Computed values

Compound  Symmetry  Functional  Remark  Result  expt.
Zr2Pd4GaAl  P-3m1  r2SCAN  -  hull distance 32 meV atom⁻¹; E_coh per atom 5.10 eV/atom; electronic density of states at the Fermi level N(EF) 0.66 per eV per atom; bare Sommerfeld coefficient 12.48 mJ/(mol K²); crystallographic density Dx 8.58 g cm⁻³  -
V4AuAlC2  P-6m2  r2SCAN  -  hull distance 22 meV atom⁻¹; E_coh per atom 5.63 eV/atom; electronic density of states at the Fermi level N(EF) 0.48 per eV per atom; bare Sommerfeld coefficient 9.04 mJ/(mol K²); crystallographic density Dx 7.74 g cm⁻³; formation energy per atom including spin-orbit coupling -0.524 eV/atom  -
B2 IrAl  Pm-3m  r2SCAN  -  hull distance 0.0 meV atom⁻¹; E_coh per atom 6.40 eV/atom; electronic density of states at the Fermi level N(EF) 0.18 per eV per atom; bare Sommerfeld coefficient 0.86 mJ/(mol K²); crystallographic density Dx 13.58 g cm⁻³; formation energy per atom including spin-orbit coupling -1.010 eV/atom  density 13.709 g/cm³ (X-ray), formation enthalpy -185.5 kJ/mol (powder, direct synthesis calorimetry)
Zn4CuNi  C2/m, No. 12  r2SCAN  -  hull distance 47 meV atom⁻¹; E_coh per atom 2.53 eV/atom; electronic density of states at the Fermi level N(EF) 0.27 per eV per atom; bare Sommerfeld coefficient 3.78 mJ/(mol K²); crystallographic density Dx 8.42 g cm⁻³  -
In3Au5  Cmmm, No. 65  r2SCAN  -  hull distance 103 meV atom⁻¹; E_coh per atom 3.15 eV/atom; electronic density of states at the Fermi level N(EF) 0.35 per eV per atom; bare Sommerfeld coefficient 6.64 mJ/(mol K²); crystallographic density Dx 14.29 g cm⁻³; formation energy per atom including spin-orbit coupling -0.104 eV/atom  -
MnIrSb6  C2/m  r2SCAN+rVV10  -  hull distance 50 meV atom⁻¹; E_coh per atom 3.68 eV/atom; electronic density of states at the Fermi level N(EF) 0.33 per eV per atom; bare Sommerfeld coefficient 6.16 mJ/(mol K²); crystallographic density Dx 7.91 g cm⁻³; formation energy per atom including spin-orbit coupling -0.197 eV/atom  -
ordered LaNi2Ge1.5Si0.5  P-4m2, No. 115  r2SCAN  -  hull distance 18 meV atom⁻¹; E_coh per atom 5.00 eV/atom; electronic density of states at the Fermi level N(EF) 0.63 per eV per atom; bare Sommerfeld coefficient 7.45 mJ/(mol K²); crystallographic density Dx 7.49 g cm⁻³  -
Rh2InTe3  P-3m1, No. 164  r2SCAN  -  hull distance 89 meV atom⁻¹; E_coh per atom 3.74 eV/atom; electronic density of states at the Fermi level N(EF) 0.64 per eV per atom; bare Sommerfeld coefficient 9.00 mJ/(mol K²); crystallographic density Dx 8.14 g cm⁻³; formation energy per atom including spin-orbit coupling -0.394 eV/atom  -
Bi2RuZr3Y3  P-62m, No. 189  r2SCAN+rVV10  -  hull distance 97 meV atom⁻¹; E_coh per atom 5.34 eV/atom; electronic density of states at the Fermi level N(EF) 0.80 per eV per atom; bare Sommerfeld coefficient 16.92 mJ/(mol K²); crystallographic density Dx 7.70 g cm⁻³; formation energy per atom including spin-orbit coupling -0.568 eV/atom  -
InVTi6  R-3m, No. 166  r2SCAN  -  hull distance 0.0 meV atom⁻¹; E_coh per atom 4.50 eV/atom; electronic density of states at the Fermi level N(EF) 0.71 per eV per atom; bare Sommerfeld coefficient 13.36 mJ/(mol K²); crystallographic density Dx 5.29 g cm⁻³  -
In3ErPr2Te6  C2/m, No. 12  r2SCAN+rVV10  4f levels left out  hull distance 45 meV atom⁻¹; electronic density of states at the Fermi level N(EF) 0.02 per eV per atom; bare Sommerfeld coefficient 0.6 mJ/(mol K²); crystallographic density Dx 6.26 g cm⁻³; formation energy per atom including spin-orbit coupling -1.124 eV/atom  -
SnRuCa  P4/nmm, No. 129  r2SCAN  -  hull distance 49 meV atom⁻¹; E_coh per atom 4.33 eV/atom; electronic density of states at the Fermi level N(EF) 0.30 per eV per atom; bare Sommerfeld coefficient 2.13 mJ/(mol K²); crystallographic density Dx 6.06 g cm⁻³; formation energy per atom including spin-orbit coupling -0.450 eV/atom  -
NbLaN2  Pnma, No. 62  r2SCAN  -  hull distance 11 meV atom⁻¹; E_coh per atom 6.44 eV/atom; electronic density of states at the Fermi level N(EF) 0.31 per eV per atom; bare Sommerfeld coefficient 2.92 mJ/(mol K²); crystallographic density Dx 7.64 g cm⁻³  -
Am4S7  P-42m, No. 111  r2SCAN  -  hull distance 59 meV atom⁻¹; E_coh per atom 4.48 eV/atom; electronic density of states at the Fermi level N(EF) 0.80 per eV per atom; bare Sommerfeld coefficient 20.8 mJ/(mol K²); crystallographic density Dx 8.17 g cm⁻³; formation energy per atom including spin-orbit coupling -1.813 eV/atom  -
CoMgYLa2  P4/mmm, No. 123  r2SCAN  -  hull distance 81 meV atom⁻¹; E_coh per atom 3.71 eV/atom; electronic density of states at the Fermi level N(EF) 1.40 per eV per atom; bare Sommerfeld coefficient 16.45 mJ/(mol K²); crystallographic density Dx 4.95 g cm⁻³  -
MgPdAs  P4/nmm  r2SCAN  -  hull distance 56 meV atom⁻¹; E_coh per atom 3.47 eV/atom; electronic density of states at the Fermi level N(EF) 0.46 per eV per atom; bare Sommerfeld coefficient 3.27 mJ/(mol K²); crystallographic density Dx 6.44 g cm⁻³  -